Simulation summary

Y13PbAs7Sb7 (space group R3) by optB88-vdW → electronic DOS in a window of about ±0.4 eV centered on the Fermi energy 0.230 states/eV per atom
La2Zr2O5Te2 (space group I4/mmm) by r2SCAN+rVV10 → formation energy -3.2 eV atom⁻¹
Ba6PtSb2N (space group P21/c), 121Sb Mössbauer spectrum by r2SCAN+rVV10 → chemical isomer shift of antimony with respect to InSb 0.98 mm/s, Sb quadrupole coupling constant 1.71 mm/s, main component V_zz of the EFG tensor at Sb -3.91 ×10²¹ V/m², Sb-site field-gradient asymmetry parameter 0.60
Heusler Co2TiAl (space group Fm-3m) by DFT-PBEsol → modulus of rigidity (G) 105 GPa, E 269 GPa
Ag3Sc3ZrS8 (space group R-3m), electrons by r2SCAN + SOC (remark: The undoped crystal's own electrons and holes change the coefficient by 10 μV/K or more up to 10¹⁸ per cm³ at 900 K, and the second set's often at heavier doping and lower temperature too. Those values hang on the gap, and on giving electrons and holes the same relaxation time. r2SCAN usually makes a gap too narrow. HSE06 gives these bands a gap of 2.13 eV) → maximum PF/τ at room temperature 22 ×10¹⁰ W/(m K² s), maximum PF/τ at 600 K 53 ×10¹⁰ W/(m K² s), maximum PF/τ at 900 K 72 ×10¹⁰ W/(m K² s)
PmOI (space group P4/nmm, no. 129) by r2SCAN+rVV10 → main component V_zz of the EFG tensor at O 0.58 ×10²¹ V/m², O-site field-gradient asymmetry parameter 0.00, absolute value of the nuclear quadrupole coupling constant of oxygen 0.360 MHz, highest pure quadrupole resonance frequency of oxygen 0.108 MHz, main component V_zz of the EFG tensor at I -5.50 ×10²¹ V/m², I-site field-gradient asymmetry parameter 0.00
Ga4RhNi2La (space group R-3m, no. 166) by DFT-r2SCAN → La 5d PDOS per atom integrated over occupied states 2.1, lanthanum 5d band centre (filled states only, Fermi level at zero) -2.00 eV, La 4f PDOS per atom integrated over occupied states 0.2, lanthanum 4f band centre (filled states only, Fermi level at zero) -1.16 eV, Ni 3d PDOS per atom integrated over occupied states 8.9, nickel 3d band centre (filled states only, Fermi level at zero) -1.97 eV
SrCaYBiO6 (space group P222) by DFT-r2SCAN → Bi–O nearest-neighbor distance 2.08 angstrom, Y–O nearest-neighbor distance 2.21 angstrom, Ca–O nearest-neighbor distance 2.33 angstrom, Sr–O nearest-neighbor distance 2.49 angstrom
SnPbCa2Cl8 (space group P2/m, no. 10) by DFT-HSE06 → calculated minimum vertical gap between the valence and conduction bands 4.05 eV, calculated fundamental gap including spin–orbit effects 3.57 eV, calculated min. direct gap (incl. SOC) 3.59 eV
AlWV4 (space group Cmmm, no. 65) by DFT-r2SCAN → main component V_zz of the EFG tensor at W -15.4 ×10²¹ V/m², W-site field-gradient asymmetry parameter 0.42, main component V_zz of the EFG tensor at Al -0.32 ×10²¹ V/m², Al-site field-gradient asymmetry parameter 0.81, absolute value of the nuclear quadrupole coupling constant of aluminum 1.13 MHz, highest pure quadrupole resonance frequency of aluminum 0.307 MHz
BaO (baria) (space group P6_3/mmc, no. 194) by DFT-r2SCAN → m_n* parallel to the (001) plane 0.63 mₑ, conduction-band effective mass along c 0.67 mₑ [expt.: BaO (phase not stated): electron mass = 0.86 m_e (500 to 700 K, polaron, Hall mobility), electron mass = 0.59 m_e (600 K, Hall mobility)]
ZnMg5N4 (space group Pmmn, no. 59), Be_i by a hydrogen-like model (on r2SCAN's band mass) (remark: a hydrogen-like estimate) → deepest defect level measured from the nearest band edge 0.06 eV
OsCsBr6 (space group R-3m, no. 166), at 1 GPa by N12-SX → largest atomic spin magnetic moment 2.185 μ_B
half-Heusler AlLiGe, Li_i by r2SCAN with HSE06 band edges → charge-state transition level (+/0) referenced to the VBM 0.40 eV, charge-state transition level (+/0) under the CBM 0.01 eV
SrCsCO3F (space group P-6m2, no. 187), (11-20) in-plane biaxial strain of -3%, no out-of-plane cell relaxation by DFT (LDA) (remark: doubtful) → hole effective mass (harmonic mean over directions) 1.931 mₑ
β-gallium sesquioxide (space group C2/m, no. 12), Be_Ga–Be_Ga complex by DFT-HSE06 (remark: the host may rearrange around Be_Ga–Be_Ga(+1)) → μ_spin(q = +1) 1 μ_B
L12 Rh3V, -1.6% equibiaxial strain in (001) by r2SCAN+rVV10 → mean atomic volume 13 Å3/atom [expt.: unstrained Rh3V (Pm-3m): volume = 13.66 Å³/atom (diffraction)]
Mg2CdZnS4 (space group I-42m), Li on Zn's site, in the growth that favours it most by r2SCAN with HSE06 band edges → formation energy (charge +1, Fermi level at VBM) 0.71 eV, formation energy (charge 0, Fermi level at VBM) 1.21 eV, formation energy (charge -1, Fermi level at VBM) 2.02 eV
Bi2SiO5 (space group C2/c) by DFT-HSE06 → calculated VBM–CBM gap 4.2 eV
Mn9Zr2Sc (space group C2, no. 5) by DFT-r2SCAN → ⟨V_Bader⟩(Sc) 12.4 Å³, ⟨V_Bader⟩(Zr) 16.3 Å³, ⟨V_Bader⟩(Mn) 17.0 Å³
TiBr2 (titanium(II) bromide) (space group P-3m1, no. 164) by MS2 → formation energy -1.3 eV atom⁻¹ [expt.: formation enthalpy = -402 kJ/mol (298 K)]
Au2NaCs3As2 (space group Pm, no. 6) by r2SCAN+rVV10 shifted to the HSE06 gap → refractive index in the long-wavelength limit 2.75, clamped-ion dielectric permittivity ε(∞) 7.57, 589 nm refractive index 3.63, birefringence Δn at long wavelengths 0.524, Δn(589 nm) 1.426, E_onset (direct absorption, α = 1/μm) 1.44 eV
CsNa2Be6B5O15 (space group C2, no. 5), for T = 300 K by DFT-r2SCAN → 100 × F_cubic/F_harmonic at classical thermal displacements 13
K2TeS3 (space group P21/c), holes by r2SCAN + SOC (remark: The holes are so heavy that they may hop rather than move in bands, which the calculation assumes) → S at carrier concentration 1e+18 cm⁻³ and T = 300 K 747 uV/K, S at carrier concentration 1e+19 cm⁻³ and T = 300 K 549 uV/K, S at carrier concentration 1e+20 cm⁻³ and T = 300 K 350 uV/K, S at carrier concentration 1e+21 cm⁻³ and T = 300 K 146 uV/K